DFT results

Cu2CdSiTe2S2 (Fmm2) by DFT-r2SCAN => band centre from the valence band top (filled shells, Te 5s) -11.70 eV, electrons per atom (filled shells, Te 5p) 4.6, band centre from the valence band top (filled shells, Te 5p) -3.18 eV, electrons per atom (filled shells, S 3p) 4.8, band centre from the valence band top (filled shells, S 3p) -4.32 eV
C6H4F2O (P212121) by r2SCAN+rVV10 => mean electron mass 4.80 m_e
IrCu2 (C2/m) by WC => density of states within about 0.2 eV of the Fermi level 1.179 states/eV per atom
HgBr2 (P3m1) by DD-r2SCANH => calculated band gap 3.32 eV; vs measured: HgBr2 (Cmc21): band gap = 3.6 eV (diffuse reflectance)
calcium ferrite-type MgAl2O4 (Pnma), interstitial O by r2SCAN with HSE06 band edges (remark: further charges may be stable) => zero phonon line (hole capture at charge -2) 4.06 eV, relaxation energy (hole capture at charge -2) 2.14 eV, mean phonon energy (hole capture at charge -2) 64 meV, lower bound on the Huang Rhys factor (hole capture at charge -2) 33.2, classical barrier to nonradiative capture (hole capture at charge -2) 0.43 eV, emission peak if radiative (hole capture at charge -2) 1.92 eV
Ag2ZnSiTe4 (I-42m) by r2SCAN+rVV10 and r2SCAN (remark: signs depend on the cell's orientation) => piezoelectric strain coefficient (d14) -1.1 pC/N, piezoelectric strain coefficient (d36) -1.8 pC/N
Ho3GaO6 (Cmc2_1), (010) surface, 2 O termination above O, from the bulk band edges by DFT-HSE06 (remark: 4f levels left out) => surface ionization energy 7.80 eV
mullite-type Bi2Fe4O9 by PBE+D3 (remark: D3 may have made this false) => lattice constant a 7.928 Å, lattice constant b 8.513 Å, lattice constant c 6.014 Å; vs measured: a = 7.975, b = 8.441, c = 6.004 Å (orthorhombic Pbam, 200 K, neutron powder diffraction, on the paper's own axes)
Sc2Au2SnSi (Pm) by DFT-r2SCAN => mean Bader charge (Sc) 1.65 e, mean Bader charge (Au) -1.59 e, mean Bader charge (Sn) -0.05 e, mean Bader charge (Si) -0.07 e
SrMg4Ge2 (P42/mnm) by DFT-r2SCAN => field gradient Vzz (Sr) 0.41 ×10²¹ V/m², field gradient's asymmetry (Sr) 0.19, quadrupole coupling size (Sr) 3.04 MHz, highest NQR line (Sr) 0.506 MHz, field gradient Vzz (Mg) 0.71 ×10²¹ V/m², field gradient's asymmetry (Mg) 0.70
Na2Dy2B2TeO10 (P2_1/c), at a temperature of 600 K by DFT-r2SCAN => median free path (heat carriers) 14 nm, median speed (heat carriers) 2.7 km/s, median lifetime (heat carriers) 4.0 ps
Mn2Au(110) [I4/mmm]/SiS2(010) [Ibam] by r2SCAN+rVV10 with HSE06 band edges (remark: this method failed a lab check: a barrier's change between two metals on one substrate) => electron barrier 1.26 eV, hole barrier 2.61 eV